Experimental results

When ErNiB4 (I4/mmm, 48 atoms per cell, diffraction) is measured, the volume of the conventional unit cell is 478.5 Å³, or 9.97 Å³ per atom.